C4H14N2O10S2V in P-1 by r2SCAN+U+rVV10 → net magnetization 0.039 T
Sc2VGaC in P4/mmm by r2SCAN → net magnetization 0.26 T, spin polarization at the Fermi level 17 %
sodium plutonium tungsten oxide NaPuW2O8 in I-4 by r2SCAN+U → net magnetization 0.36 T
intermetallic YZr2Fe9 in R-3m by r2SCAN → net magnetization 1.20 T, spin polarization at the Fermi level -34 %
LiAgMnI4 in I-4 by r2SCAN+U+rVV10 → net magnetization 0.23 T
chromium nickel phosphide CrNiP in P-62m by r2SCAN → net magnetization 0.99 T, spin polarization at the Fermi level 50 % [measured: CrNiP (Pnma): net moment = 0.272 μB/atom (with 9.7% by weight of a second CrNiP phase, at 4.2 K, from an Arrott plot of magnetisation, on a polycrystal)]
intermetallic La4ScAg in P4/mmm by r2SCAN → net magnetization 0.019 T, spin polarization at the Fermi level -20 %
U2OsAl3 in P63/mmc by r2SCAN → net magnetization 0.59 T, spin polarization at the Fermi level 73 %
C8H12Cl2CuN6 in P21/c by r2SCAN+rVV10 → net magnetization 0.038 T
magnesium manganese aluminum oxide Mg30MnAlO32 in P4/mmm by r2SCAN+U → net magnetization 0.078 T
mercury neptunium vanadium iodide HgNpVI6 in P312 by r2SCAN+U+rVV10 → net magnetization 0.18 T
EuSnSbO6 in P312 by r2SCAN → net magnetization 0.57 T